crystal & space group & system & method & remark & volume [Å^3/atom] & experimental value \\
\hline
CoO$_{2}$Pt delafossite & - & - & vdW-DF3-opt2 & - & 10.3 & - \\
Na2AgSbI6 & R3 & - & r2SCAN+rVV10 & - & 36.2 & - \\
Li2AlBSe4 & I-4 & - & PET-OMAD-S (machine-learned potential) & - & 20.2 & - \\
orthorhombic Ca$_{3}$Ge$_{2}$O$_{7}$ & Cmc2$_{1}$ & - & r²SCAN & - & 11.2 & - \\
tetragonal Cd$_{2}$GeP$_{4}$Si & I$\bar{4}$ & - & r2SCANh & - & 21.7 & - \\
tetragonal AuPt$_{4}$ & I4/m & - & HSE06 & doubtful: it relaxed to a cell whose proportions differ from the given one's by over 8% & 15.6 & - \\
tetragonal AlTa$_{2}$W & P4$_{2}$/mmc & - & r²SCAN & - & 16.6 & - \\
(Y$_{x}$Lu$_{1-x}$)$_{2}$O$_{3}$ (x = 0.375) & Ia$\bar{3}$ & random substitutional alloy & r²SCAN & - & 14.3 & - \\
monoclinic Be$_{2}$Pb$_{4}$S$_{3}$Se$_{3}$ & C2/m & - & MACE-MPA-0 (machine-learned potential) & - & 27.6 & - \\
V4CNS2 & P-3m1 & - & r²SCAN & - & 11.5 & - \\
CuAu-ordered AsGa$_{2}$P & P$\bar{4}$m2 & - & PBEsol & - & 21.3 & - \\
tetragonal Co$_{2}$Ge$_{3}$Zr & I4/mmm & -1% isotropic strain within the (001) plane & PET-OMat-S (machine-learned potential) & - & 15.4 & - \\
trigonal HfSSe & P3m1 & under an applied pressure of 6 GPa & PET-OMat-S+D3(BJ) (machine-learned potential) & - & 20.5 & - \\
monoclinic KF·4H$_{2}$O & P2$_{1}$/c & - & r2SCAN+rVV10 & - & 10.2 & volume 10.71 Å³/atom (diffraction) \\
tetragonal CoIrSi & P4/nmm & - & r²SCAN & doubtful: a missing or small moment may come from starting with too little spin, or none & 12.2 & - \\
monoclinic zirconium titanate (ZrTiO$_{4}$) & P2$_{1}$/m & m/n superlattice, m = 4, n = 4 & rigid-ion Morse (force field) & - & 12.4 & - \\
rhombohedral Li$_{2}$O$_{6}$SbTa & R3 & - & r²SCAN & - & 10.4 & - \\
tetragonal C$_{4}$Cr$_{4}$Y & I4/m & - & r²SCAN & - & 10.8 & - \\
hexagonal AgSn & P6$_{3}$/mmc & - & r²SCAN & - & 23.1 & - \\
TaIr3Al2 & P4/mmm & at 5 GPa & PET-OMAD-S (machine-learned potential) & - & 13.8 & - \\
monoclinic silver vanadium trioxide (AgVO$_{3}$) & P2$_{1}$/m & - & r²SCAN & - & 14.8 & AgVO3 (C2/c): volume 14.08 Å³/atom (diffraction) \\
monoclinic PdSe$_{2}$Te$_{2}$ & C2/m & - & r2SCAN+rVV10 & - & 27.2 & - \\
orthorhombic CaCo$_{2}$F$_{8}$Zn & Cmmm & - & r2SCAN+U & - & 12.6 & - \\
cubic BrClCsRb & F$\bar{4}$3m & - & r2SCAN+rVV10 & - & 34.3 & - \\
monoclinic zirconium(IV) molybdate (ZrMo$_{2}$O$_{8}$) & C2/m & - & rVV10 & - & 15.2 & ZrMo2O8 (C2/c): volume 13.00 Å³/atom (diffraction) \\
VW3 & I4/mmm & - & BEEF-vdW & - & 15.5 & - \\
tetragonal Al$_{2}$Au$_{5}$Ca$_{2}$ & P4/mmm & +0.5% isotropic strain within the (100) plane & PBEsol & - & 19.9 & - \\
CaLaPdAg & F-43m & - & r2SCAN-L & - & 25.0 & - \\
rhombohedral K$_{4}$MnNp$_{3}$S$_{8}$ & R$\bar{3}$m & - & r2SCAN+rVV10 & - & 25.6 & - \\
monoclinic FInO$_{3}$Te & P2$_{1}$/c & - & r2SCAN+rVV10 & - & 14.3 & volume 14.35 Å³/atom (293 K, diffraction) \\
tetragonal Pd$_{6}$TaZn & P4/mmm & under an applied pressure of 12 GPa & PBEsol & - & 13.9 & - \\
Cs4TeSe & P4/mmm & - & r2SCAN+rVV10 & - & 53.0 & - \\